First-principles data

monoclinic Ag5Rh2La4 (space group No. 10); DFT-r2SCAN; volume per atom: 24.5 Å^3/atom
olivine-type magnesium thioaluminate, v_S, crystallographic site 8d, x/a = 0.16, y/b = 0.5, z/c = 0.24; r²SCAN with HSE06 band edges (remark: further charges may be stable); transition level (2+/0) above Ev: 2.37 eV; transition level (2+/0) below Ec: 1.69 eV; acceptor level (0/1-) above Ev: 3.88 eV; acceptor level (0/1-) below Ec: 0.19 eV
YAg deposited on SiGe(001); r²SCAN with HSE06 band edges (remark: this method failed its lab check); electron barrier height: 0.27 eV; hole barrier height: 0.76 eV
monoclinic zirconia (space group No. 14); DFT-r2SCAN; modulus of elasticity in shear: 92 GPa; modulus of elasticity: 237 GPa; vs measured: shear modulus 97 GPa (monoclinic, polycrystal, extrapolated to zero porosity), Young's modulus 240 GPa (monoclinic, ceramic)
2H-molybdenum diselenide; DFT-r2SCAN; electronic dielectric permittivity εel (r2SCAN meta-GGA): 12.89; vs measured: electronic permittivity 17.1 (2H, in the basal plane, infrared reflectivity)
PbC12N4H10Cl2 (space group P-1), holes; r²SCAN with spin–orbit coupling; S at carrier concentration 1e+18 cm⁻³ and T = 300 K: 698 uV/K; S at carrier concentration 1e+19 cm⁻³ and T = 300 K: 500 uV/K; S at carrier concentration 1e+20 cm⁻³ and T = 300 K: 301 uV/K; S at carrier concentration 1e+21 cm⁻³ and T = 300 K: 103 uV/K
monoclinic AlCu2Ag (space group No. 6), +1.2% uniaxial strain parallel to [010]; EAM (force field); strain energy per atom: 0.557 meV per atom; applied uniaxial stress (σ > 0 for tension): 0.992 GPa
RbCdAsCl6 (space group P312); r²SCAN+rVV10; zz component of the Rb electric-field-gradient tensor in its principal axis system: -2.41 ×10²¹ V/m²; Rb quadrupolar asymmetry parameter ηQ: 0.00; magnitude of CQ(Rb): 7.79 MHz; Rb NQR frequency ν_NQR (highest line): 3.90 MHz; zz component of the Cd electric-field-gradient tensor in its principal axis system: 1.00 ×10²¹ V/m²; Cd quadrupolar asymmetry parameter ηQ: 0.00
Hf3Mn2Ga (space group P4/mmm); DFT-r2SCAN; modulus of elasticity in shear: 73.6 GPa; modulus of elasticity: 190 GPa; ν: 0.29; volumetric mass density: 12 g cm⁻³; incompressibility K: 151 GPa; elastic anisotropy index Aᵁ: 0.08
Ba3P2O2Se6 (space group P-3m1), +1.5% biaxial strain in the (0001) plane; DFT-PBEsol; lowest q = 0 optical phonon frequency ν_opt (minus sign if imaginary): -40.74 cm-1
tetragonal ZnAuY2 (space group No. 123); DFT-r2SCAN; ρλ figure of merit along the worst transport axis: 19.1 ×10⁻¹⁶ Ω m²
Y3Mg3IrCuGa (space group P-6); DFT-r2SCAN; imaginary dielectric function ε2 (interband only) at 0.5 eV: 87; imaginary dielectric function ε2 (interband only) at 0.75 eV: 58; imaginary dielectric function ε2 (interband only) at 1 eV: 28; imaginary dielectric function ε2 (interband only) at 1.25 eV: 26; imaginary dielectric function ε2 (interband only) at 1.5 eV: 22; imaginary dielectric function ε2 (interband only) at 2 eV: 22
tetragonal ordered GaP0.25As0.75 (space group No. 115); DFT-HSE06; calculated bandgap: 1.71 eV; vs measured: GaP0.25As0.75 (alloy, F-43m): band gap 1.72 eV (film, photoluminescence)
Ba8PdAgAu2 (space group P2/m); DFT-r2SCAN; B0: 16 GPa
hexagonal Ga2Ti3Zr3Si (space group No. 189); DFT-r2SCAN; ρλ figure of merit along the worst transport axis: 29.2 ×10⁻¹⁶ Ω m²
orthorhombic Al2RhY (space group No. 63); DFT-r2SCAN; absorption cross section per unit volume of a small sphere in water from 400 to 700 nm: 19 μm²/μm³; absorption cross section per unit volume of a small sphere in water from 700 to 1350 nm: 6.1 μm²/μm³